PBEsol+DMFT gives cubic Zr2Co6B in Fm-3m, #225 a Sommerfeld constant of 35.028 mJ/(mol K²).

r2SCAN+rVV10 predicts that tetragonal Ca4Ag3Bi8 in P-4m2, #115 has an energy above the ground-state hull of 85 meV per atom, a crystal binding energy relative to isolated atoms of 3.02 eV atom⁻¹, a D(E_F) of 0.54 per eV per atom, a band-structure Sommerfeld coefficient γ_band of 19.2 mJ/(mol K²), a D_calc of 8.55 g/cm^3 and a formation energy per atom including spin-orbit coupling of -0.455 eV atom⁻¹.

a learned potential, harmonic, at constant volume, without any electrons' part, on a structure that the potential relaxed and DFT didn't gives rhombohedral KNa4LiAl2F12 in R3, #146 a lattice specific heat C_v at 298 K (harmonic phonons, ML potential) of 412 J/(mol K).

PET-OMAD-S (machine-learned potential) predicts that tetragonal TaMo3 in P4/mmm, #123 has an entropy S at T = 298.15 K of 121.28 J/(mol K).

DFT (r2SCAN) gives tetragonal Ti2VAu in P4_2/mmc, #131 an energy above the ground-state hull of 0.0 meV per atom, a crystal binding energy relative to isolated atoms of 4.69 eV atom⁻¹, a D(E_F) of 0.70 per eV per atom, a band-structure Sommerfeld coefficient γ_band of 6.60 mJ/(mol K²), a D_calc of 8.98 g/cm^3 and a formation energy per atom including spin-orbit coupling of -0.359 eV atom⁻¹.

PBEsol+DMFT predicts that cubic WMnRuAl in F-43m, #216 has a Sommerfeld constant of 2.228 mJ/(mol K²).

DFT (r2SCAN) gives LiCeSn in P63mc an energy above the ground-state hull of 0.0 meV per atom, a crystal binding energy relative to isolated atoms of 3.65 eV atom⁻¹, a D(E_F) of 0.11 per eV per atom, a band-structure Sommerfeld coefficient γ_band of 0.75 mJ/(mol K²) and a D_calc of 5.62 g/cm^3.

PBEsol+DMFT at 600 K, paramagnetic predicts that rutile RuO2 (double counting: following, bands: pbesol, kelvin: 600) has a DMFT spectral gap in the paramagnetic state of 0.0 eV, a DMFT quasiparticle mass enhancement m*/m_b of 1.70, a Sommerfeld constant per formula unit calculated within DMFT of 14.7 mJ/(mol K²), a maximum persistent local moment μ_loc (one Cartesian component, paramagnetic DMFT) of 0.70 μ_B and a largest single-axis instantaneous local moment from dynamical mean-field theory of 1.68 μ_B. In experiments on RuO2 (P42/mnm), the band gap is 0 eV (a metal, no gap) and the Sommerfeld coefficient is 5.13 mJ/(mol K²) (from 1.1 to 10 K, from the heat capacity, on a single crystal).